Calculations on In₆AlN₅Sb₂ [No. 160] with PBEsol yield a N(E) within ~0.4 eV of E_F of 0.210 states/eV per atom. With SOGGA, we obtain for bismuth incorporated on the tellurium sublattice (Bi_Te) in a sheet of Ga₂S₂Te (1 in 12) a N(E) within ~0.4 eV of E_F of 0.230 states/eV per atom. Calculations on MnGa4 [Im-3m] with PBEsol+SOC yield a N(E) within ~0.4 eV of E_F of 0.410 states/eV per atom, a highest spin moment of any atom of 1.143 μ_B and a maximum on-site orbital magnetic moment (absolute value) of 0.005 μ_B. When it is measured, the ordered moment is 0.8 μB (cubic PtHg4 type, for Mn, 1.5 K, neutron powder diffraction). Calculations on USbBi [No. 129] (+1.2% biaxial strain in the (001) plane) with r²SCAN (remark: doubtful: the cell isn't fully relaxed) yield a N(E) within ~0.4 eV of E_F of 1.136 states/eV per atom, a highest spin moment of any atom of 2.422 μ_B, an E(ε) − E(0) of 5.940 meV/atom and a direction-averaged in-plane stress σ_ip (positive for tension) of 0.951 GPa.